At the r²SCAN level, Pd3AuSb6Te2 [R-3] shows an average volume per atom of 24.0 Å^3/atom.
According to r²SCAN, a random mixed crystal of AgGa0.9In0.1O2 [R-3m] has an average volume per atom of 12.2 Å^3/atom.
According to SevenNet-l3i5 (machine-learned potential), InAl2Ga2N3As2 [Cm] has an average volume per atom of 16.3 Å^3/atom.
According to r²SCAN, BaMg(SO4)2 [R-3] has an average volume per atom of 12.7 Å^3/atom.
At the revPBE level, BaGd2ZnO5 [Pnma] shows an average volume per atom of 14.9 Å^3/atom. In the lab, it shows a volume of 14.34 Å³/atom (diffraction).
According to r2SCAN-L, Au3SnBi2 [Fmmm] has an average volume per atom of 25.4 Å^3/atom.
At the r²SCAN level, Sr3Rh4Ge4 [I-43m] shows an average volume per atom of 20.8 Å^3/atom.
At the HSE level, Ag2CdSiS3Se [Cm] shows an average volume per atom of 23.3 Å^3/atom.
At the r²SCAN level, Ta2Rh2In [I4/mmm] shows an average volume per atom of 16.9 Å^3/atom.
At the rVV10 level, C10HgMn2O10 [P-1] (+1.5% (010) biaxial strain) shows an average volume per atom of 15.6 Å^3/atom. Experimentally, unstrained C10HgMn2O10 (P-1) has a volume of 16.19 Å³/atom (diffraction).
At the SG4 level, HfTa2C [Cmmm] (uniaxial strain ε = +1% along [100]) shows an average volume per atom of 15.8 Å^3/atom.
According to OFR2, Hf2Au3Rh [P4mm] has an average volume per atom of 17.4 Å^3/atom.
According to r2SCAN+rVV10, B2SeS2 [C2/c] has an average volume per atom of 16.6 Å^3/atom.
At the r²SCAN level, PtAgAu2 [P4/mmm] shows an average volume per atom of 16.8 Å^3/atom.
According to r2SCANh, CsZrTiNbO7 [P-1] has an average volume per atom of 16.6 Å^3/atom.
According to PET-OMAD-S (machine-learned potential), Ge2SeTe [R-3m] has an average volume per atom of 23.5 Å^3/atom.
At the r²SCAN level, Cs2Pa3NpO12 [R-3m] shows an average volume per atom of 20.2 Å^3/atom.
According to r2SCAN+rVV10, Mn2TaTe3 [P21/m] has an average volume per atom of 25.4 Å^3/atom.
According to GFN1-xTB (tight binding), Al2PAs [Pmc21] (uniaxial strain ε = +1% along [100]) has an average volume per atom of 21.5 Å^3/atom.
At the r²SCAN level, TaNi5Zn2 [I4/mmm] shows an average volume per atom of 11.8 Å^3/atom.
According to r2SCAN+SOC, SrGaBi2 [P4/mmm] has an average volume per atom of 29.9 Å^3/atom.
At the GGA-PBEsol level, Ge2C [Imm2] shows an average volume per atom of 14.9 Å^3/atom.
According to r²SCAN, Sc4Ir3Zn [R-3m] has an average volume per atom of 16.9 Å^3/atom.
At the DFT-LDA level, Cd4CoCu3 [P4/mmm] shows an average volume per atom of 14.4 Å^3/atom.